Simulation summary

Crystal, Symmetry, System, Theory, Remark, Result, experimental value
orthorhombic Ti2Rh5Ir, "Pbam, #55", -, r2SCAN meta-GGA, -, energy above hull 0.0 meV/atom; cohesive energy 6.15 eV/atom; states at Fermi level 0.74 per eV per atom; unenhanced Sommerfeld coefficient 14.00 mJ/(mol K²); density 11.9 g/cm³; formation energy with spin-orbit coupling -0.691 eV/atom, -
"C:H glass (60 at.% C and 40 at.% H, 1.812 g/cc)", -, -, r2SCAN+rVV10, a learned potential made the glass, vibrational entropy at 300 K 0.661 k_B per atom; zero-point energy 224 meV/atom, -
rhombohedral MgCu5, "R32, #155", -, r2SCAN meta-GGA, -, energy above hull 63 meV/atom; cohesive energy 3.53 eV/atom; states at Fermi level 0.29 per eV per atom; unenhanced Sommerfeld coefficient 4.14 mJ/(mol K²); density 7.64 g/cm³, -
Ti2Pt9Ga, P4/mmm, -, r2SCAN meta-GGA, -, energy above hull 0.0 meV/atom; cohesive energy 6.08 eV/atom; states at Fermi level 0.36 per eV per atom; unenhanced Sommerfeld coefficient 10.2 mJ/(mol K²); density 17.7 g/cm³; formation energy with spin-orbit coupling -0.774 eV/atom, -
monoclinic C16H24Br4CuN2, "C2, #5", lattice fixed to that of C16H24Cl4CuN2, PBEsol+DMFT, "doubtful: the run may have ended in a false, metastable or unconverged electronic or spin state", electronic heat capacity coefficient γ 36.19 mJ/(mol K²), -
monoclinic MgSb4O9, "P2/c, #13", -, "r2SCAN, quasi-harmonic to first order, at constant pressure, with the electrons' part, if any", -, heat capacity at constant pressure at 300 K by r2SCAN 267 J/(mol K), -
trigonal Al4AsSb3, "P3m1, #156", -, PET-OMAD-S (machine-learned potential), -, entropy at 298.15 K 259.60 J/(mol K), -
tetragonal GaAlBi2, "I-42d, #122", -, r2SCAN+rVV10, -, energy above hull 19 meV/atom; cohesive energy 2.95 eV/atom; states at Fermi level 0.003 per eV per atom; unenhanced Sommerfeld coefficient 0.028 mJ/(mol K²); density 6.73 g/cm³; formation energy with spin-orbit coupling 0.049 eV/atom, -
orthorhombic Co2Au3In2Bi, "Pmm2, #25", under 8 GPa, PBEsol+DMFT, -, electronic heat capacity coefficient γ 41.904 mJ/(mol K²), -
monoclinic PdTe2O5, "C2/c, #15", -, r2SCAN+rVV10, -, vibrational entropy (50 K) 19.2 J/(mol K); vibrational entropy (100 K) 57.6 J/(mol K); vibrational entropy (200 K) 128.8 J/(mol K); vibrational entropy (298 K) 186.4 J/(mol K); vibrational entropy (600 K) 308.0 J/(mol K); vibrational entropy (1000 K) 405.6 J/(mol K), -
orthorhombic Y4Ir3Ge, "Pmm2, #25", -, "r2SCAN, quasi-harmonic to first order, at constant pressure, with the electrons' part, if any", -, heat capacity at constant pressure at 300 K by r2SCAN 200.0 J/(mol K), -
orthorhombic Pd2InHf, "Cmmm, #65", -, PBEsol+DMFT, -, electronic heat capacity coefficient γ 5.724 mJ/(mol K²), -
Ag2CuInS4, Aem2, -, PBEsol+DMFT, -, electronic heat capacity coefficient γ 16.288 mJ/(mol K²), -
monoclinic Ca3AuZn3, "C2/m, #12", -, r2SCAN meta-GGA, -, energy above hull 51 meV/atom; cohesive energy 2.43 eV/atom; states at Fermi level 0.65 per eV per atom; unenhanced Sommerfeld coefficient 10.64 mJ/(mol K²); density 5.06 g/cm³; formation energy with spin-orbit coupling -0.428 eV/atom, -
rhombohedral TiF, "R-3m, #166", +2% isotropic strain within the (0001) plane, PBEsol+DMFT, -, electronic heat capacity coefficient γ 0.850 mJ/(mol K²), -
tetragonal LaNiZnGe2, "I-4m2, #119", -, PBEsol+DMFT, -, electronic heat capacity coefficient γ 3.625 mJ/(mol K²), -
orthorhombic perovskite SrMoO3, "Imma, #74", "uniaxial [001] strain of +1.5%, laterally clamped", PBEsol+DMFT, -, electronic heat capacity coefficient γ 6.280 mJ/(mol K²), "SrMoO3 (Imma): Sommerfeld coefficient = 7.9 mJ/(mol K²) (roughly, from the heat capacity, on single crystals)"
tetragonal HfNbAu, "P4/nmm, #129", -, r2SCAN meta-GGA, -, energy above hull 9 meV/atom; cohesive energy 5.79 eV/atom; states at Fermi level 0.76 per eV per atom; unenhanced Sommerfeld coefficient 5.40 mJ/(mol K²); density 13.74 g/cm³; formation energy with spin-orbit coupling -0.397 eV/atom, -
monoclinic Ca8MgPt2, "C2/m, #12", -, r2SCAN meta-GGA, -, energy above hull 42 meV/atom; cohesive energy 3.15 eV/atom; states at Fermi level 0.78 per eV per atom; unenhanced Sommerfeld coefficient 20.2 mJ/(mol K²); density 3.46 g/cm³; formation energy with spin-orbit coupling -0.431 eV/atom, -
CoNb3S6, P6322, -, PBEsol+DMFT at 600 K with a fixed double counting, -, "magnetic ions' share of the states at the poorer edge of the gap by DMFT, taken as 0 if there is no gap or a wide band sets it 0.00 %; electronic heat capacity coefficient by DMFT 53.1 mJ/(mol K²)", -
orthorhombic RuPdNi2B2, "Fmm2, #42", -, PBEsol+DMFT, -, electronic heat capacity coefficient γ 8.610 mJ/(mol K²), -
orthorhombic PrRu2Al10, "Cmcm, #63", -, r2SCAN meta-GGA, -, energy above hull 0.0 meV/atom; states at Fermi level 0.22 per eV per atom; unenhanced Sommerfeld coefficient 6.8 mJ/(mol K²); density 4.77 g/cm³, -
orthorhombic ScNbC, "Pmmn, #59", -, r2SCAN meta-GGA, -, energy above hull 0.0 meV/atom; cohesive energy 6.63 eV/atom; states at Fermi level 0.30 per eV per atom; unenhanced Sommerfeld coefficient 2.16 mJ/(mol K²); density 5.29 g/cm³, -
cubic Mg4P6N12S, "I-43m, #217", -, "r2SCAN, quasi-harmonic to first order, at constant pressure, with the electrons' part, if any", -, heat capacity at constant pressure at 300 K by r2SCAN 336 J/(mol K), -
triclinic C18H12CuS12, "P-1, #2", -, r2SCAN+rVV10, -, energy above hull 199 meV/atom; cohesive energy 4.74 eV/atom; states at Fermi level 0.06 per eV per atom; unenhanced Sommerfeld coefficient 6.5 mJ/(mol K²); density 2.10 g/cm³, -
Sr3CuTe2O9, P-3m1, -, r2SCAN meta-GGA, -, energy above hull 104 meV/atom; cohesive energy 4.58 eV/atom; states at Fermi level 0.08 per eV per atom; unenhanced Sommerfeld coefficient 3.0 mJ/(mol K²); density 6.00 g/cm³; formation energy with spin-orbit coupling -1.940 eV/atom, -
monoclinic Ti2VO5, "C2/c, #15", -, "harmonic phonons (r2SCAN+U, with PBEsol+U's Born charges)", -, "vibrational entropy at 298 K by r2SCAN+U 129.6 J/(mol K); harmonic heat capacity at 298 K by r2SCAN+U 149.6 J/(mol K); lowest phonon among the waves that double the cell (negative if imaginary) by r2SCAN+U 97 cm⁻¹; ratio of the lowest phonon gap's upper edge to its lower (1 if there is no gap) by r2SCAN+U 1; highest phonon at Γ without the LO shift by r2SCAN+U 722 cm⁻¹; most imaginary phonon (negative, or 0 if there is none) by r2SCAN+U 0 cm⁻¹", -
trigonal Ti6Pb2O, "P-3m1, #164", -, r2SCAN meta-GGA, -, energy above hull 0.0 meV/atom; cohesive energy 4.83 eV/atom; states at Fermi level 0.77 per eV per atom; unenhanced Sommerfeld coefficient 16.29 mJ/(mol K²); density 7.97 g/cm³; formation energy with spin-orbit coupling -0.768 eV/atom, -
tetragonal LiMnC, "P4/nmm, #129", "double counting: fixed, bands: pbesol, kelvin: 600", PBEsol+DMFT at 600 K with a fixed double counting, -, "magnetic ions' share of the states at the poorer edge of the gap by DMFT, taken as 0 if there is no gap or a wide band sets it 0.00 %; electronic heat capacity coefficient by DMFT 20.1 mJ/(mol K²)", -
YbFe6Ge6, P6/mmm, -, r2SCAN meta-GGA, -, energy above hull 0.0 meV/atom; cohesive energy 4.30 eV/atom; states at Fermi level 0.26 per eV per atom; unenhanced Sommerfeld coefficient 7.8 mJ/(mol K²); density 8.51 g/cm³; formation energy with spin-orbit coupling -0.202 eV/atom, -
MgHf2Rh4Zn, R-3m, -, r2SCAN meta-GGA, -, energy above hull 3 meV/atom; cohesive energy 5.61 eV/atom; states at Fermi level 0.17 per eV per atom; unenhanced Sommerfeld coefficient 3.28 mJ/(mol K²); density 11.52 g/cm³; formation energy with spin-orbit coupling -0.904 eV/atom, -
monoclinic Co5NiB2, "C2, #5", -, PBEsol+DMFT, -, electronic heat capacity coefficient γ 86.16 mJ/(mol K²), -